{"formula": "Sc2Zn", "sg": "Pnma", "xc": "r2SCAN meta-GGA", "net magnetic moment [μB per atom]": 0.00}
{"formula": "Fe3Ni2", "sg": "P4/mmm", "xc": "r2SCAN meta-GGA", "net magnetic moment [μB per atom]": 1.95, "experimental value": "Fe0.6Ni0.4 (alloy, Fm-3m): saturation moment per atom 1.673 μB (5 K, SQUID magnetometry)"}
{"formula": "FeCo4In5", "sg": "P4/mmm", "xc": "v2-sregTM", "net magnetic moment [μB per atom]": 0.44}
{"formula": "NaCoZr2F11", "sg": "C2/m", "xc": "r2SCAN+U", "net magnetic moment [μB per atom]": 0.00}